Computed values

formula	space group	case	measured	method	remark	result
Ta$_2$IrSe$_6$ (tantalum iridium selenide)	C2/m	-	-	r²SCAN+rVV10	-	free-carrier plasma frequency 2.12 eV; rms electron group velocity at E$_F$ 4.72 ×10⁵ m/s; λ × ρ$_0$ 53.4 ×10⁻¹⁶ Ω m²; plasma frequency along the direction where it is lowest 0.47 eV; max. plasma freq. 3.58 eV; figure of merit ρλ along the optimal transport axis 18.9 ×10⁻¹⁶ Ω m²
Sr$_2$SI$_2$	P$\bar{3}$m1	-	-	RPA@r²SCAN	-	ΔH$_f$ -2.3 eV/atom
La$_4$GaTeS$_2$	P2/m	-	-	r²SCAN+rVV10	-	intensity reflection coefficient at 450 nm 24 %; intensity reflection coefficient at 550 nm 30 %; intensity reflection coefficient at 633 nm 37 %; intensity reflection coefficient at 650 nm 38 %
VCo3Al2	P4/mmm	-2.4% uniaxial strain along [001]	-	r²SCAN	-	volume per atom 12 Å^3/atom
Ru2B3	R-3m	-	Ru2B3 (P63/mmc): volume = 9.36 Å³/atom (diffraction)	r²SCAN	-	volume per atom 9 Å^3/atom
Ba-Pt-Al compound BaPt$_2$Al$_2$	P2$_1$/c	-	-	r²SCAN	-	first-neighbor distance r(Pt–Al) 2.43 Å; first-neighbor distance r(Ba–Pt) 3.30 Å
Ba-Mg-Au-Ga compound BaMg$_2$Au$_2$Ga$_2$	R$\bar{3}$m	-	-	r²SCAN	-	free-carrier plasma frequency 4.69 eV; rms electron group velocity at E$_F$ 5.80 ×10⁵ m/s; λ × ρ$_0$ 14.9 ×10⁻¹⁶ Ω m²; plasma frequency along the direction where it is lowest 2.31 eV; max. plasma freq. 5.51 eV; figure of merit ρλ along the optimal transport axis 11.3 ×10⁻¹⁶ Ω m²
Ca-Pt-Ga compound CaPt$_6$Ga$_{12}$	R$\bar{3}$m	-	-	r²SCAN	-	density of states at the Fermi energy including spin-orbit interaction 0.17 per eV per atom
GaVO3	Pnma	-	-	r²SCAN+U	-	Curie temperature T$_C$ 100 K; T$_{MF}$ 162 K; paramagnetic Curie temperature θ$_p$ 162 K; width of the magnon spectrum 80 meV; spin-wave stiffness constant D 67 meV Å²; exchange stiffness coefficient 1.1 pJ/m
Y-Au-Hg compound Y$_4$AuHg	P4/mmm	-	-	MACE-MPA-0 (machine-learned potential)	-	elastic stiffness constant C$_{44}$ 31.29 GPa; ν$_{VRH}$ 0.312; longitudinal sound velocity v$_l$ (polycrystalline) 3.397 km/s; isotropic aggregate V$_S$ 1.775 km/s; θ$_D$^el 194.9 K
Pb$_2$Sn$_5$O$_{14}$ (lead tin oxide)	P4$_2$/mnm	-	-	HSE	-	theoretical band gap E$_g$ 1.8 eV
BaNiNpO$_6$ (barium nickel neptunium oxide)	C2	absolute temperature 300 K	-	r²SCAN+U	-	κ$_{lat}$ 2.9 W m-1 K-1; lattice thermal conductivity without isotope scattering 2.9 W m-1 K-1; lattice thermal conductivity κ$_L$ for 100 nm grains 2.2 W m-1 K-1; lattice thermal diffusivity 1.3 mm²/s; isochoric volumetric heat capacity 2.14 MJ/(m³ K); C$_v$-weighted anharmonic phonon linewidth as % of frequency 2.8
monoclinic Ga$_2$O$_3$	-	-	bulk modulus = 185 GPa (β, single crystal), shear modulus = 88 GPa (β, single crystal), Young's modulus = 261 GPa (β, single crystal, thin suspended crystal, nanomechanical resonator)	HSE	-	HSE06 bulk modulus 182 GPa; HSE06 shear modulus G 80 GPa; Young's modulus calculated with HSE06 208 GPa
BPS$_4$	I222	absolute temperature 300 K	-	r²SCAN+rVV10	-	median v$_g$ of heat-carrying phonons along the κ$_{max}$ direction 6.9 km/s; median phonon lifetime (heat-carrying modes, κ$_{max}$ direction) 4.1 ps
defect chalcopyrite ZnAl$_2$Te$_4$	-	antisite Al on the Zn sublattice (AlZn)	-	r²SCAN+rVV10 with HSE06 band edges	-	(1+/1−) level relative to the valence band maximum 2.13 eV; (1+/1−) level's depth below the conduction band minimum 0.31 eV
Rb$_2$AgAs$_3$Se$_6$	P2$_1$/c	Rb-site Ba (BaRb), Wyck. 4e, frac. coords [0.28, 0.63, 0.61]	-	DD-RSH-CAM	further charges may be stable	(1+/0) level relative to the valence band maximum 2.32 eV; (1+/0) level's depth below the conduction band minimum 0.31 eV
CsNa$_2$AgO$_2$ (cesium sodium silver oxide)	I4/mmm	-	-	GGA-PBEsol	doubtful	harmonic mean of the directional hole effective masses 2.132 m0
GeSi3	R-3	-0.5% uniaxial strain along [0001]	-	HSE	doubtful	theoretical band gap E$_g$ 0.4 eV
SrBiO$_3$ (strontium bismuth oxide)	R$\bar{3}$c	-	-	r²SCAN	-	absorption cross section per unit volume of a small sphere in water from 400 to 700 nm 5.0 μm²/μm³; absorption cross section per unit volume of a small sphere in water from 700 to 1350 nm 30 μm²/μm³
Hf-Ta-Nb-Ir compound HfTaNbIr	F$\bar{4}$3m	-	-	r²SCAN	-	DOS within ~0.2 eV of E$_F$ 0.826 states/eV per atom; mean Fermi speed 3.447 10⁵ m/s; ħω_p (directional average) 4.806 eV; product of resistivity and electron mean free path, averaged over directions 10.26 10⁻¹⁶ Ω m²
CaPd2SiAs	I4mm	-	-	r²SCAN	-	perceptual lightness L* 73; a* coordinate in CIELAB color space 7; CIELAB b* 6; C* value in CIELAB color space 9
LiLa2RuO6	C2/m	-	-	HSE	not the ground state	lowest zone-center optical phonon frequency (negative if imaginary) 86.90 cm-1
Sr$_6$Mg$_7$H$_{26}$ (strontium magnesium hydride)	C2/m	-	-	r²SCAN	-	H 1s electron count per atom (filled states) 1.7; H 1s-band center vs. VBM (occupied states) -2.21 eV
Ag(001) on TiO2(101) (rutile structure)	-	-	-	r²SCAN+rVV10	-	interlayer distance at the interface 2.14 Å
CaGdPTe	R3m	-	-	HSE12	-	total magnetic moment per atom 1.8 μB/atom
Ba$_3$HfTa$_4$O$_{15}$ (barium hafnium tantalum oxide)	P4/mbm	-	-	r²SCAN+rVV10	-	total magnetic moment per atom 0.0 μB/atom
ordered HgSi$_{0.25}$Ge$_{0.75}$Te	P3m1	(0001)-plane biaxial strain: -2.25%	-	GGA-PBEsol	-	volume per atom 25 Å^3/atom
Sc-Pd-Ag compound Sc$_4$Pd$_2$Ag	R$\bar{3}$m	-	-	r²SCAN	-	C11 118 GPa; C12 87.2 GPa; C13 67.6 GPa; C33 121 GPa; C44 37.3 GPa; C14 4.6 GPa
O-terminated diamond(111) contacted by HfRh	-	-	-	r²SCAN with HSE06 band edges	this method failed its lab check	Φ$_{Bn}$ 3.21 eV; Φ$_{Bp}$ 2.09 eV
Fe-Cd compound Fe$_3$Cd	Pm$\bar{3}$n	-	-	GGA-PBEsol	-	total magnetic moment per atom 1.8 μB/atom
Ba$_2$Cu$_2$HfSe$_5$ (barium copper hafnium selenide)	C2/m	conduction electrons	-	r²SCAN with spin–orbit coupling	The undoped crystal's own electrons and holes change the coefficient by 10 μV/K or more up to 10¹⁸ per cm³ at 300 K, up to 10¹⁹ at 600 K and up to 10²⁰ at 900 K, and the second set's often at heavier doping and lower temperature too. Those values hang on the gap, and on giving electrons and holes the same relaxation time. r2SCAN usually makes a gap too narrow. HSE06 gives these bands a gap of 0.67 eV	peak thermoelectric power factor per relaxation time at 300 K 5.4 ×10¹⁰ W/(m K² s); peak thermoelectric power factor per relaxation time at 600 K 16 ×10¹⁰ W/(m K² s); peak thermoelectric power factor per relaxation time at 900 K 23 ×10¹⁰ W/(m K² s)
Nb$_8$RhSi$_2$Sb$_4$	I$\bar{4}$2m	-	-	r²SCAN	-	real part of the dielectric constant at a wavelength of 633 nm 0.14; ε$_2$ at 633 nm 25